Within vdW-DF2, ZnHg3S2Te2 [P3m1, no. 156] (under biaxial strain of -1.2% in the (0001) plane) is found to have a theoretical band gap of 0.00 eV.
Ba2Ga2SiO7 [P21] was studied in HSE06, where its theoretical band gap equals 5.09 eV.
Within WC, D022 Ni3V [I4/mmm, no. 139] (+3.38% [100]/[001] shear strain) is found to have a theoretical band gap of 0.00 eV.
BiCdBaH [P4/nmm, no. 129] was studied in optB86b-vdW, where its theoretical band gap equals 0.00 eV.
Al2MgS4 [R-3m, no. 166] was studied in r²SCANh, where its theoretical band gap equals 3.09 eV. In the lab, Al2MgS4 (Pnma) shows a band gap of 4.33 eV (single crystal, 13 K, optical absorption).
BiAs3Se6 [P2_1/m, no. 11] (under biaxial strain of +1.5% in the (001) plane) was studied in HSE06, where its theoretical band gap equals 0.95 eV.
monoclinic ZrLi2O3 was studied in LAK, where its theoretical band gap equals 4.58 eV. Measurements on ZrLi2O3 (C2/c) find a smallest direct gap of 5.5 eV (powder, UV-vis diffuse reflectance).
Within r²SCAN, MnNbTa [I4mm, no. 107] is found to have a theoretical band gap of 0.00 eV.
Within HSE06, C11H13BrN2O2 [P2_1, no. 4] is found to have a theoretical band gap of 4.18 eV.
C15H14BrN3O4 [P21] was studied in HSE06, where its theoretical band gap equals 3.35 eV.
Within WC, Cu3AsTe2Se2 [C2, no. 5] is found to have a theoretical band gap of 0.00 eV.
Within HSE06+D3(BJ), AsS2 [C2/m, no. 12] (in the unit cell of SbS2) is found to have a theoretical band gap of 1.55 eV.